At the Hartree-Fock level, MgZn2P2 (space group C2/m, #12) shows a calculated band gap of 6.62 eV.

According to BEEF-vdW, VAu (space group P4/nmm) (remark: doubtful) has a volume of 16.1 Å³ per atom.

At the r2SCAN with HSE06 band edges level, the O self-interstitial in ZnSn2O5 (space group Cmcm, #63) shows a unpaired electrons (charge +2) of 0.00, a unpaired electrons (charge +1) of 1, a unpaired electrons (charge 0) of 0.00 and a unpaired electrons (charge -2) of 0.00.

At the r2SCAN+D3(BJ) level, a two-dimensional crystal of Sb6S4Te5 (space group Cm, #8) (2-layer-thick film) (remark: doubtful) shows a surface electron affinity of 4.30 eV.

According to r2SCAN + spin-orbit coupling, La2GeI2 (space group R-3m) (remark: The undoped crystal's own electrons and holes change the coefficient by 10 μV/K or more up to 10¹⁹ per cm³ at 600 K and up to 10²⁰ at 900 K, and the second set's often at heavier doping and lower temperature too. Those values, of which some even have their sign reversed, hang on the gap, and on giving electrons and holes the same relaxation time. r2SCAN usually makes a gap too narrow. HSE06 gives these bands a gap of 0.60 eV) has a undoped conductivity over relaxation time (300 K) of 0.00021 ×10¹⁸ per Ω m s, a undoped conductivity over relaxation time (600 K) of 0.12 ×10¹⁸ per Ω m s and a undoped conductivity over relaxation time (900 K) of 1.2 ×10¹⁸ per Ω m s.

At the rVV10 level, Zr2NbPtS8 (space group Imm2, #44) shows a formation energy of -1.08 eV per atom.

According to GGA-PBEsol, Mn substituting for Nb in TiTa4NbC6 (space group Pmm2) (1 in 4) has a density of states within about 0.4 eV of the Fermi level of 0.347 states/eV per atom, a spin polarisation near the Fermi level of 1.87 %, a net spin moment of the cell of 2.194 μB and a largest spin moment on one atom of 2.193 μB.

According to r²SCAN, V2Fe5SiB2 (space group P4/mbm, #127) has a largest spin moment within a sphere of 0.25 μB.

At the r²SCAN level, LaIrCuGe2 (space group I-4m2, #119) shows a volume of 18.6 Å³ per atom.

At the r²SCAN level, a-Si0.48Al0.29La0.23O1.74 (remark: a learned potential made the glass) shows a static dielectric constant of 9.165.

In experiments on InP (zinc blende (B3), F-43m), the highest zone-centre phonon is 306.9 cm⁻¹ (confocal micro-Raman). According to GGA-PBEsol, B1 InP (remark: without LO-TO splitting) has a highest zone-center phonon of 173 cm⁻¹.

Experimentally, unstrained Lu3NbO7 (alloy, Fm-3m) has a band gap of 3.8 eV (absorption edge in optical transmission). At the GGA-PBEsol level, Lu3NbO7 (space group Pnma, #62) (using the La3NbO7 cell parameters) shows a calculated smallest direct gap of 2.909 eV.

According to r2SCAN+rVV10, Dy6MgSc2HfS14 (space group Pm) has a formation energy of -2.26 eV per atom.

At the r²SCAN level, Zr5Ni2Ag (space group P-4m2, #115) shows a calculated band gap of 0.00 eV.

At the r2SCAN+rVV10 level, the (100) surface of NiTe3O8 (space group Ia-3) (no spin) shows a surface ionization energy of 5.27 eV.

According to MS2, TiCrSi3C5 (space group P3m1, #156) has a hole mass (harmonic mean over directions) of 0.612 m_e and a largest spin moment on one atom of 1.972 μB.